When Np3O9Rb [Pm, monoclinic] is calculated with HSE06, the computed bandgap is 2.0 eV. When Ra4PbO5 [I4] is calculated with HSE06, the computed bandgap is 3.5 eV. We ran r²SCAN+rVV10 on palladium thiophosphate [P-3m1, trigonal] and found that its computed bandgap is 1.7 eV. In experiments on Pd3P2S8 (P-3m1), the band gap is 2.0 eV (trigonal layered kagome, single crystal, optical transmittance). When Ca2O3Sr [P-3m1, trigonal] is calculated with AM05, the computed bandgap is 3.4 eV. When C14H16F2O2 [P-1, triclinic] is calculated with r²SCAN+rVV10, the computed bandgap is 4.4 eV. We ran DD-r²SCANH with spin-orbit coupling on Mg2P4SiSn [I-4, tetragonal] and found that its computed bandgap is 2.5 eV. When CaCo2Si2 [I4/mmm, tetragonal] (+1.2% biaxial strain in the (001) plane) is calculated with HSE06, the computed bandgap is 0.0 eV. We ran r²SCAN+rVV10 on Bi4La3Pt3 [I-43d, cubic] and found that its computed bandgap is 0.0 eV. We ran DD-RSH-CAM on magnesium ditantalate [P42/mnm, tetragonal] (+0.8% uniaxial strain along [110]) and found that its computed bandgap is 5.5 eV. As measured, MgTa2O6 (P42/mnm) has an optical gap of 4.28 eV (at an unstated temperature, from the absorption edge in transmission, on a single crystal). When C12H18BrNO3 [P21, monoclinic] is calculated with r²SCAN+rVV10, the computed bandgap is 3.5 eV. When C2N2S3 [Pnma, orthorhombic] is calculated with HSE06+D3, the computed bandgap is 3.9 eV. When Bi2HfSr [R-3m, rhombohedral] is calculated with HSE06, the computed bandgap is 0.0 eV. We ran HSE06 on Cl4Ge3S [Cc, monoclinic] and found that its computed bandgap is 3.6 eV. We ran HSE06 on Cl6K2TlU [C2/m, monoclinic] and found that its computed bandgap is 2.9 eV. We ran r2SCAN on N2SY3 [P63/mmc, hexagonal] and found that its computed bandgap is 0.0 eV. When neodymium oxysulphide [P-3m1, trigonal] is calculated with HSE06 (remark: 4f levels left out), the computed bandgap is 3.9 eV. Measurements on it find an optical gap of 4.28 eV (at an unstated temperature). When V2Tl [I4/mmm] (on the lattice of Nb2Tl) is calculated with HISS, the computed bandgap is 0.0 eV. When Fe4P4Ti3 [Immm, orthorhombic] is calculated with r2SCAN, the computed bandgap is 0.0 eV. We ran rVV10 on Ta2WRu3 [Amm2] and found that its computed bandgap is 0.0 eV. When K7(O2)6Cl [R-3] is calculated with HSE06, the computed bandgap is 2.3 eV. We ran r²SCAN+D3(BJ)-ATM on a (100)-oriented In2O8SnTe surface [Cmmm, orthorhombic] (10.0 Å film) and found that its computed bandgap is 0.0 eV. When Ga6Hf5 [Cmmm, orthorhombic] is calculated with r2SCAN, the computed bandgap is 0.0 eV. When HgTe4Zn3 [Pmn21, orthorhombic] is calculated with HSE06, the computed bandgap is 1.6 eV. We ran r2SCAN on B19 PtTi and found that its computed bandgap is 0.0 eV. When CHf2N3Nb2 [P-3m1, trigonal] is calculated with r²SCAN+rVV10, the computed bandgap is 0.0 eV. We ran GW (G₀W₀@r²SCAN) on Se3TeZn4 [R3m, rhombohedral] and found that its computed bandgap is 1.8 eV. When Mn7NaO12 [Im-3, cubic] is calculated with HSE06, the computed bandgap is 0.0 eV. When GaHfInZr [P4mm, tetragonal] is calculated with PBEsol, the computed bandgap is 0.0 eV. We ran HSE06 on O22Sn5W8 [P63/m, hexagonal] and found that its computed bandgap is 2.4 eV. When Cs2K2LiInSn3 [Cc] is calculated with r2SCAN, the computed bandgap is 1.0 eV. We ran HSE06 on BaHo2Te4 [Pnma] (remark: 4f levels left out) and found that its computed bandgap is 1.3 eV. We ran BEEF-vdW on Br10Cl2Cs3Ir2Rb [Pmm2, orthorhombic] (at 4 GPa) and found that its computed bandgap is 0.0 eV.